First-principles data

crystal  space group  case  functional  remark  result  observed
KYSnS₄ (potassium yttrium tin sulfide)  P1̄  -  HSEsol  -  formation energy -1.4 eV per atom  -
MgSc₂ZrO₆ (magnesium scandium zirconium oxide)  R3  -  the RPA on formation and cohesion (on r2SCAN's orbitals)  -  cohesive energy by the RPA 6.60 eV per atom  -
CuZnTe₂ (copper zinc telluride)  R3m  -  r2SCAN+rVV10  -  shear modulus 16.8 GPa; Young's modulus 45.9 GPa; Poisson ratio 0.37; density 6.09 g/cm³; hydrostatic bulk modulus 57.7 GPa; universal anisotropy index 1.1  -
ordered Hf₀.₂Zr₀.₈  Imma  -  r2SCAN  -  volume 23 Å³ per atom  -
K₂PaF₇ (potassium heptafluoroprotactinate(V))  C2/c  -  r2SCAN  -  volume 15 Å³ per atom  volume = 15.44 Å³/atom (diffraction)
Zr₂As₂S  I4/mmm  -  PET-MAD-S 1.6 (machine-learned potential)  -  formation energy -1.0 eV per atom  -
LaMgNiFeO₆  Pc  -  r2SCAN+U  -  magnetisation 0.55 T  -
GaNbS₂ (gallium niobium sulfide)  P6̄m2  -  r2SCAN  -  reflectance (450 nm) 42 %; reflectance (550 nm) 41 %; reflectance (633 nm) 30 %; reflectance (650 nm) 31 %  -
Co₃Be₂Ge (cobalt beryllium germanide)  P3̄m1  -  r2SCAN  -  states at the Fermi level 0.25 per eV per atom  -
Ba₃Pt₂InO₉ (barium platinum indium oxide)  P6₃/mmc  -  r2SCAN  -  magnetisation 0.045 T; spin polarisation at Fermi level -54 %  -
AlSbO₄ (aluminum antimonate)  P2/c  -  r2SCAN+D3(BJ)-ATM  -  mean electronic relative permittivity 3.752; long-wavelength refractive index (mean over directions) 1.937  -
BeCdSe₂ (beryllium cadmium selenide)  Cm  (010) in-plane biaxial strain of -0.75%  r2SCAN  -  longest distance from Cd to its first shell of neighbours 2.631 Å; strain normal to the (010) plane 0.599 %  -
Ni₂AuSe₃ (nickel gold selenide)  P3̄m1  -  r2SCAN  metallic, and in good metals electrons carry most of the heat  bulk over shear modulus 3.21; longitudinal sound speed 3.60 km/s; transverse sound speed 1.69 km/s; mean sound speed 1.90 km/s; Debye temperature 216 K; minimum lattice thermal conductivity 0.57 W/(m K)  -
Cd₇S₃SeTe₃  R3m  neutral Cd vacancy defect (v(Cd)) (site 7 of 7), relative to the pure elements, supercell of 42 atoms  HSE06  doubtful: it includes the strain energy of another functional's geometry  formation energy 4.4 eV  -
CsAgCdTe₂ (cesium silver cadmium telluride)  I4̄m2  -  r2SCAN+rVV10  -  gap slope with pressure 82.3 meV/GPa; theoretical gap slope with log volume -2.08 eV; theoretical least direct gap slope with log volume -2.08 eV; hydrostatic bulk modulus 25.2 GPa  -
Ce₂N₂Se  P3̄m1  -  r2SCAN  -  nearest neighbours (Ce–N) 2.28 Å; nearest neighbours (Ce–Se) 3.08 Å  -